Calculated properties

formula  symmetry  system  method  remark  calculated VBM–CBM gap [eV]  measured
bixbyite In2O3  Ia-3  -1.5% biaxial strain in the (111) plane  HSE06  -  2.70  unstrained In2O3 (Ia-3): optical gap = 3.7 eV
monoclinic Nb2S  C2/m  -  r2SCAN+SOC  -  0.00  -
NaLi3O2  P-4m2  -  rMGGAC  -  5.11  -
orthorhombic Ca7RhN6  Ibam  -  HSE06  -  1.29  -
orthorhombic SnGeSSe  Pmmn  (100)-oriented surface, 6.0 Å film  r2SCAN  -  0.00  -
tetragonal Ca2Ni4AgSn3  P-4m2  -  HSE06  -  0.00  -
monoclinic Pb2Sn4TeSe5  C2  -  PBEsol  doubtful: it relaxed to a cell whose proportions differ from the given one's by over 8%  0.00  -
monoclinic K2TcI4Cl2  C2/m  -  HSE06  -  1.89  -
orthorhombic Ba2RhZn3  Fmmm  -  r2SCAN  -  0.00  -
tetragonal V2Rh2In  I4/mmm  -  rev-vdW-DF2  -  0.00  -
rhombohedral Ga4AlN2As3  R3m  -0.5% biaxial strain in the (0001) plane  r2SCAN  -  0.00  -
C13H12N2O2  P-1  at 3 GPa  HSE06+D3(BJ)  -  3.43  -
trigonal Y3ScC2Te2  P3m1  on the lattice of Y3ScC2Se2  r2SCAN  -  0.00  -
hexagonal YTaN2  P6_3/mmc  -  LDA  -  0.00  -
monoclinic K2Mo3As4O20  C2/c  -  HSE06  -  4.33  -
trigonal NaInSnF6  P312  -  r2SCAN  -  3.14  -
monoclinic Bi3O4Cl  C2/c  -  HSE06  -  3.61  optical gap = 2.79 eV (at an unstated temperature, on a powder)
Ag3In2GaSe6  C2  -  HSE06  -  1.09  -
PbZrCl6  C2/m  -  HSE06  -  4.06  -
Li2VHO2  P-3m1  -  HSE06  -  2.52  -
Ca5Ga2As6  Pbam  -  HSE06  -  0.70  -
monoclinic Sn3Si2Ge2C3  Cm  -  AM05  -  0.00  -
tetragonal In8Te3Se16S  I4/m  -  G0W0 with spin-orbit coupling  -  2.16  -
alpha-GeSe  Pnma  -  DD-RSH-CAM with spin-orbit coupling  -  1.29  band gap = 1.16 eV (orthorhombic)
orthorhombic IrSbS  Pca2_1  -  HSE06  -  1.76  -
trigonal SnTa3Se6Te2  P3m1  at 4.5 GPa  HSE06  -  0.00  -
rhombohedral Au3SbS3  R3c  -  r2SCAN  -  1.54  -
orthorhombic NaAlZr2N4  Cmcm  -  HSE06  -  2.01  -
chalcopyrite ZnSnAs2  I-42d  -  r2SCAN+D4  -  0.39  band gap = 0.73 eV (chalcopyrite, at Γ)
tetragonal La4Sn2N  I4/mmm  -  r2SCAN  -  0.00  -
monoclinic PbZn4Te2Se3  Cm  on the lattice of PbCd4Te2Se3  HSE06  -  1.83  -
tetragonal PrFe4B4  P4_2/n  -  r2SCAN  4f levels left out  0.00  -